Calculated properties

[r²SCAN] InAl2P3 (P3m1, no. 156), external pressure of 3 GPa: calculated smallest direct gap = 2.597 eV
[GGA-PBEsol] AgInSe2 (silver indium diselenide) (P3m1, no. 156), (11-20)-oriented surface, slab thickness = 6.4 Å: calculated smallest direct gap = 0.985 eV [measured: bulk AgInSe2 (chalcopyrite, I-42d): band gap = 1.22 eV (13 K, optical absorption)]
[r²SCAN+D3(BJ)] MgSbS2I (C2/m, no. 12): calculated smallest direct gap = 1.560 eV
[HSE06] SrCaO2 (R-3m, no. 166), biaxial ε_∥ = -3%, (11-20) plane: calculated smallest direct gap = 5.053 eV
[HSE06] AlAsS4 (I-4, no. 82): calculated smallest direct gap = 3.098 eV, shear modulus (Hill average) = 14.35 GPa, Young's modulus (Hill average) = 35.04 GPa, elastic constant C11 = 39.43 GPa, elastic constant C12 = 0.34 GPa, elastic constant C13 = 20.06 GPa
[r²SCAN+rVV10] Ca4SnN4 (P-1, no. 2), same cell size and shape as Ca4TiN4: calculated smallest direct gap = 1.554 eV
[RS-DDH] C10H8N2 (P21/c), +2% uniaxial strain along [001]: calculated smallest direct gap = 5.811 eV
[LDA] InAlN2 (P3m1, no. 156): calculated smallest direct gap = 1.024 eV [measured: Al0.5In0.5N (alloy, wurtzite, P63mc): optical gap = 2.56 eV (film, sputtered on sapphire, degenerate n-type 10^20-10^21 cm-3, Burstein-Moss shifted)]
[GGA-PBEsol] KAsS3 (Immm, no. 71): calculated smallest direct gap = 0.888 eV
[r²SCAN] RbCa2Cl5 (Immm): calculated smallest direct gap = 5.465 eV
[HSE06] WS2F2 (Cmcm, no. 63): calculated smallest direct gap = 2.184 eV
[HSEsol] 2H delafossite copper(I) aluminate, biaxial ε_∥ = -0.8%, (10-10) plane: calculated smallest direct gap = 3.828 eV, energy relative to the unstrained cell = 2.062 meV/atom, mean in-plane stress, positive in tension = -4.318 GPa
[sX-LDA] CsNaO2 (C2/c, no. 15): calculated smallest direct gap = 3.294 eV
[HSE06] MgCdSe2 (P-4m2, no. 115), biaxial ε_∥ = -2.4%, (001) plane: calculated smallest direct gap = 2.464 eV
[HSE06] Ag4WO5 (I4/m, no. 87): calculated smallest direct gap = 0.811 eV
[LDA (VWN)] MgCdSSe (P3m1, no. 156), external pressure of 2 GPa: calculated smallest direct gap = 1.268 eV